{"formula": "LiBi2MnO6", "sg": "R3", "xc": "HSE06 hybrid DFT", "calculated band gap [eV]": 1.3}
{"formula": "Na₄IrO₄", "sg": "I4/m", "xc": "HSE06 hybrid DFT", "calculated band gap [eV]": 2.4}
{"formula": "CuHgAlSe₃", "sg": "Cm", "xc": "MS2", "calculated band gap [eV]": 0.2}
{"formula": "SrAg₂GaSi", "sg": "I4mm", "xc": "r2SCAN-L", "calculated band gap [eV]": 0.0}
{"formula": "Au₂Br₃Cl", "sg": "Pm", "xc": "rVV10", "calculated band gap [eV]": 0.0}
{"formula": "C₂N₂", "sg": "Pbca", "case": "-1% biaxial strain in the (001) plane", "xc": "evGW@r2SCAN", "calculated band gap [eV]": 9.9}
{"formula": "CsGdFeO3", "sg": "P21/m", "xc": "r2SCAN+U", "calculated band gap [eV]": 2.1}
{"formula": "Zr₄NiSi", "sg": "I422", "xc": "r2SCAN meta-GGA", "calculated band gap [eV]": 0.0}
{"formula": "MgSn₅Te₆", "sg": "C2/m", "xc": "r2SCAN+rVV10", "calculated band gap [eV]": 0.2}
{"formula": "LaRhPt", "sg": "Imma", "xc": "r2SCAN meta-GGA", "calculated band gap [eV]": 0.0}
{"formula": "WMo2", "sg": "P-1", "xc": "AM05", "calculated band gap [eV]": 0.0}
{"formula": "kesterite Ag2ZnGeS4", "sg": "I-4", "observed": "Ag2ZnGeS4 (tetragonal, I-42m): band gap 2.5 eV", "xc": "HSE06 hybrid DFT", "calculated band gap [eV]": 2.2}
{"formula": "KHgSbS3", "sg": "C2/c", "xc": "HSE06 hybrid DFT", "calculated band gap [eV]": 2.6}
{"formula": "SrAg₃", "sg": "R3̄m", "xc": "HSE12s", "calculated band gap [eV]": 0.0}
{"formula": "NiSc₂SbO₆", "sg": "I2₁2₁2₁", "xc": "r2SCAN+U+rVV10", "calculated band gap [eV]": 1.6}
{"formula": "HgTe", "sg": "F-43m", "observed": "band gap 0.0 eV (zincblende, 298 K, zero-gap, direct)", "xc": "r2SCAN+rVV10", "calculated band gap [eV]": 0.0}
{"formula": "H₄Hg₂N₂BrCl", "sg": "Pmm2", "xc": "DFT-LDA", "calculated band gap [eV]": 2.2}
{"formula": "CdZn₃Te₄", "sg": "P4̄3m", "case": "on the lattice of PbZn3Te4", "xc": "SCAN", "calculated band gap [eV]": 1.0}
{"formula": "AgPbSeF", "sg": "P4/nmm", "xc": "HSE06 hybrid DFT", "calculated band gap [eV]": 2.0}
{"formula": "CuCNTe", "sg": "R3m", "xc": "GW (G₀W₀@HSE06)", "calculated band gap [eV]": 2.9}
{"formula": "KPb₂IrO₆", "sg": "Pnnm", "xc": "HSE06 hybrid DFT", "calculated band gap [eV]": 0.0}
{"formula": "löllingite (FeAs₂)", "observed": "band gap 0.22 eV", "xc": "GLLB-SC", "calculated band gap [eV]": 0.5}
{"formula": "C₁₄H₁₂Br₄", "sg": "P1̄", "case": "at 0.5 GPa", "xc": "HSE06+D3", "calculated band gap [eV]": 3.3}
{"formula": "herzenbergite (SnS)", "observed": "band gap 1.08 eV (orthorhombic)", "xc": "HSE06 hybrid DFT", "calculated band gap [eV]": 1.2}